DFT results

Calculations on LiCdBSe3 [Cc] with r²SCAN+rVV10 yield a magnetization M of 0.00 μ_B/atom.
Calculations on Cu6SiO8 [F-43m] with GGA-PBEsol yield a magnetization M of 0.33 μ_B/atom.
Calculations on trigonal K3Cu2Cl9 [P-3m1] with r²SCAN yield a magnetization M of 0.00 μ_B/atom.
Calculations on tetragonal Zr3Co2Ru [P4/mmm] with r²SCAN yield a magnetization M of 0.33 μ_B/atom.
Calculations on perovskite YTiO3 with r²SCAN yield a magnetization M of 0.20 μ_B/atom. Measurements on it find a saturation moment per atom of 0.168 μB (orthorhombic GdFeO3-type perovskite, single crystal, 5 K, SQUID magnetometry).
With r²SCAN, we obtain for monoclinic NiTaN2 [C2/m] (remark: the magnetic order is undecided) a magnetization M of 0.00 μ_B/atom.
With HSEsol, we obtain for the tetragonal FeRhCu2 (100) surface [I-4m2] (3.7 Å film) a magnetization M of 1.09 μ_B/atom.
With HSE06+D3, we obtain for HgCdTe2 [Pnma] a magnetization M of 0.00 μ_B/atom.
Calculations on tetragonal CoCuAuNi2 [P4mm] (+1.6% biaxial strain in the (001) plane) with HISS yield a magnetization M of 0.75 μ_B/atom.
Calculations on tetragonal FeNiAg2 [P4mm] with GGA-PBEsol yield a magnetization M of 0.84 μ_B/atom.
With AM05, we obtain for tetragonal CrNi6Sn [P4/mmm] a magnetization M of 0.22 μ_B/atom.
With r²SCAN, we obtain for Na2TcF6 [P-3m1] a magnetization M of 0.00 μ_B/atom.
Calculations on Rb2LiTiSb2 [Ibam] with r²SCAN+rVV10 yield a magnetization M of 0.00 μ_B/atom.
Calculations on perovskite LuGaO3 [Pnma] with r²SCAN yield a magnetization M of 0.00 μ_B/atom.
Calculations on cubic ScZrMn4 [F-43m] with r²SCAN (remark: doubtful: the cells may be in different spin or electronic states, so their differences needn't come from the stated change) yield a magnetization M of 1.80 μ_B/atom.
Calculations on tetragonal CaMn2Sn2 [I4/mmm] with PBEsol+SOC yield a magnetization M of 0.00 μ_B/atom.
With HSE, we obtain for monoclinic MnNi3Ga [C2/c] a magnetization M of 1.07 μ_B/atom.
With r²SCAN, we obtain for tetragonal MnFeAl2 [I4/mmm] a magnetization M of 0.00 μ_B/atom. When MnFeAl2 (alloy, Pm-3m) is measured, the saturation moment per atom is 0.44 μB (2 K, SQUID).
With r²SCAN+U, we obtain for monoclinic K17Fe5O16 [Cm] a magnetization M of 0.13 μ_B/atom.
With r²SCAN, we obtain for hexagonal Fe6GeSb3 [P6_3/m] a magnetization M of 1.64 μ_B/atom.
Calculations on monoclinic Cs2(O2)Br [C2/m] with r²SCAN+rVV10 yield a magnetization M of 0.00 μ_B/atom.
Calculations on triclinic CsCrSn2Br8 [P-1] with r²SCAN+U+rVV10 yield a magnetization M of 0.00 μ_B/atom.
With r²SCAN, we obtain for rhombohedral PbPu(BO3)2 [R-3] a magnetization M of 0.40 μ_B/atom.
Calculations on orthorhombic Na4Li5Cu5SiTe9 [C222_1] with HSEsol yield a magnetization M of 0.00 μ_B/atom.